melt-quenched amorphous HfO2, Li substitutional on Hf (Li_Hf), avg. over sites; HSE06 (remark: this method missed its lab check; a learned potential made the glass; only 3 of 6 sites gave a value); vertical transition level (-3 → -2) relative to the valence band maximum 0.40 eV; vertical (Franck–Condon) -3 → -2 transition level below the CBM 5.18 eV
sulvanite Cu3NbTe4 [P-43m], (110) surface, ending in half a plane of Cu2Te2 over CuNbTe2; r²SCAN+rVV10; surface energy 0.7 J/m²
monoclinic WO2(TeO3) [Cc], n-type carriers; r²SCAN + SOC; absolute Seebeck coefficient S(T = 300 K) at doping level N = 1e+18 cm⁻³ -685 μV/K; absolute Seebeck coefficient S(T = 300 K) at doping level N = 1e+19 cm⁻³ -488 μV/K; absolute Seebeck coefficient S(T = 300 K) at doping level N = 1e+20 cm⁻³ -302 μV/K; absolute Seebeck coefficient S(T = 300 K) at doping level N = 1e+21 cm⁻³ -145 μV/K
triclinic Zr3S5Se [P1], Br substitutional on Se (Br_Se), substitution level 1/4; HSE06+D3(BJ); calculated largest gap near EF 1.609 eV; calculated energy of the lowest unoccupied state relative to the highest occupied state 0.000 eV
melt-quenched amorphous Na24.38O50.25La0.5B24.88; r²SCAN+rVV10 (remark: a learned potential made the glass); longitudinal acoustic (LA) sound velocity vLA 4.73 km/s; transverse sound speed cT 2.38 km/s
LaAuBi2 [P4/nmm]; r²SCAN+rVV10; shear modulus 23.6 GPa; tensile modulus 63.2 GPa; transverse contraction ratio 0.34; crystal density 11.3 g/cc; bulk modulus −V(∂P/∂V) 66.3 GPa; universal elastic anisotropy index 0.64
cubic Cs3Bi [Fm-3m]; HSE06; calculated band gap 0.8 eV; vs lab value: band gap 0.55 eV (β)
Ni5GeTe2 [I4/mmm]; r²SCAN+rVV10; EFG tensor eigenvalue Vzz for Ge -2.73 ×10²¹ V/m²; ηQ(Ge) 0.00; absolute value of the nuclear quadrupole coupling constant of germanium 12.9 MHz; highest Ge NQR frequency 2.15 MHz; EFG tensor eigenvalue Vzz for Te -8.64 ×10²¹ V/m²; ηQ(Te) 0.00
CaAl2Si2-type BaMg2As2 [P-3m1], As vacancy; DD-RSH-CAM (remark: further charges may be stable); transition level ε(3+/2+) measured from the VBM 0.15 eV; transition level ε(3+/2+) measured down from the CBM 1.68 eV; transition level ε(2+/+) measured from the VBM 0.59 eV; transition level ε(2+/+) measured down from the CBM 1.23 eV; transition level ε(+/0) measured from the VBM 1.80 eV; transition level ε(+/0) measured down from the CBM 0.03 eV
minrecordite (CaZn(CO3)2); r2SCAN; shear modulus 42 GPa; tensile modulus 111 GPa
rhombohedral MgAl2Se2S2 [R-3m]; r²SCAN and r²SCAN+rVV10; electronic dielectric constant 4.86; ionic contribution to the dielectric constant 3.07; refractive index n 2.21; refractive index anisotropy (Δn) 0.094; sub-gap reflectivity R 0.141; electronic polarizability 21.1 Å³ per formula unit
ScHf2Zr [Imm2]; r2SCAN; EFG tensor eigenvalue Vzz for Sc -1.45 ×10²¹ V/m²; ηQ(Sc) 0.86; absolute value of the nuclear quadrupole coupling constant of scandium 7.71 MHz; highest Sc NQR frequency 1.52 MHz; EFG tensor eigenvalue Vzz for Hf 17.2 ×10²¹ V/m²; ηQ(Hf) 0.03
triclinic Pd13Se2 [P-1]; r2SCAN; bulk elastic modulus 139 GPa
Ga0.875Al0.125As/AlAs interface on a (001) GaAs substrate; HSE06 + SOC; valence band offset Ev(Al0.125Ga0.875As) − Ev(AlAs) 0.514 eV; calculated band gap of Ga0.875Al0.125As 1.44 eV; calculated band gap of AlAs 1.97 eV
hexagonal ZrMnC [P-62m]; r2SCAN; DOS at EF 0.49 per eV per atom
monoclinic BaMnGaF7 [C2/c]; r²SCAN+U; average volume per atom 13 Å3/atom; vs lab value: volume 13.45 Å³/atom (293 K, diffraction)
tetragonal SmAgAs2 [P4/nmm]; r2SCAN (remark: 4f levels left out); calculated band gap 0.0 eV
Cu3Sn4O12 [Im-3]; r2SCAN; total DOS at the Fermi energy calculated with SOC 0.60 per eV per atom
orthorhombic TiNbN2 [Pmm2]; PET-MAD-S 1.6 (machine-learned potential); formation enthalpy -1.6 eV per atom
Tl2HgUCl6 [P1]; r²SCAN+U; magnetic moment per atom 0.2 μB per atom
tetragonal AgGaAl2 [P4/mmm]; r2SCAN; Al 3p PDOS per atom integrated over occupied states 2.2; mean energy of the filled aluminum 3p states measured from the Fermi level -4.27 eV
orthorhombic Sr2OI2 [Ibam], n-type carriers; HSE06 + SOC; absolute Seebeck coefficient S(T = 600 K) at doping level N = 1e+18 cm⁻³ -513 μV/K; absolute Seebeck coefficient S(T = 600 K) at doping level N = 1e+19 cm⁻³ -318 μV/K; absolute Seebeck coefficient S(T = 600 K) at doping level N = 1e+20 cm⁻³ -148 μV/K
RuNiGaAl [Pmmm], neutral Ni-on-Al antisite, 32-atom cell; r2SCAN; density of states N(E) averaged over approximately EF ± 0.4 eV 0.330 states/eV per atom
CaMg(AsO4)F [C2/c], Ca vacancy; r²SCAN with HSE06 band edges; number of unpaired electrons in the -1 charge state 1; number of unpaired electrons in the -2 charge state 0.00
monoclinic K5Mn2S6 [C2/c]; r²SCAN+rVV10; Bader partial charge averaged over K sites 0.82 e; Bader partial charge averaged over Mn sites 1.19 e; Bader partial charge averaged over S sites -1.08 e
monoclinic Sr2Co2P2N [C2/m]; r2SCAN; Co–N nearest-neighbor distance 1.80 Å; Co–P nearest-neighbor distance 2.23 Å; Sr–N nearest-neighbor distance 2.67 Å
orthorhombic ScMgZnIn [Pmmm]; r2SCAN (remark: metallic, and in good metals electrons carry most of the heat); bulk-to-shear modulus ratio 1.81; P-wave velocity VP 4.71 km/s; sound velocity vT (shear mode) 2.65 km/s; average speed of sound 2.95 km/s; Debye characteristic temperature 324 K; minimum phonon thermal conductivity 0.76 W/m-K
monoclinic KCd4V3O12 [Cc]; r2SCAN; electron effective mass along the c axis 1.4 m_e; effective electron mass along a* 26 m_e; electron mass parallel to the b-axis 28 m_e
tetragonal Rb2TlFeO4 [I-4]; r²SCAN+U; electron effective mass 0.67 m_e
YVF6 [Fm-3m]; r²SCAN+U; bulk elastic modulus 93 GPa
tetragonal Sr2Pt4Si3 [I-4m2], biaxial ε∥ = -3%, (100) plane; LAK; density of states N(E) averaged over approximately EF ± 0.2 eV 0.550 states/eV per atom; E(ε) − E(0) 16.21 meV atom⁻¹; mean in-plane normal stress in the tension-positive convention -4.633 GPa
Pb3Zn2S5 [C2/m]; r2SCAN; average volume per atom 25 Å3/atom